TlBi2FeO6 [P21/c] by r²SCAN+U -> energy above hull (E_hull) 58 meV/atom, ρ 9.58 g/cm^3, formation energy with SOC -1.169 eV per atom
Na₃MoO₄Cl [P4/nmm] by BLYP -> average volume per atom 17.7 Å3/atom [observed: volume 16.66 Å³/atom (296 K, diffraction)]
SrLiCuO₂ [P-4m2], superlattice period 2 + 2 by rSCAN -> mh* (harmonic average over directions) 1.195 m0
CoGa(BO₃)₂ [R-3], temperature: 300 K by r²SCAN+U -> phononic part of the thermal conductivity for heat flow along the crystallographic a axis 30 W/mK, lattice contribution to the b-axis thermal conductivity 30 W/mK, κ_lat (c axis) 26 W/mK
TiZn on amorphous Al2O3 by r2SCAN (remark: a learned potential made the glass; this method failed a lab check: effective work function on HfO₂) -> effective workfunction Φ_eff 3.790 eV
Na₂WBr₆ [Fm-3m] by PBEsol -> softest optical mode frequency at q = 0 (negative if unstable) -60.79 cm⁻¹
InAlBi₂ [I-42d] by r2SCAN -> heat of formation -0.04 eV per atom
CsSr2Nb3O10 [P4/mmm] by HSE06 -> calculated E_gap 2.89 eV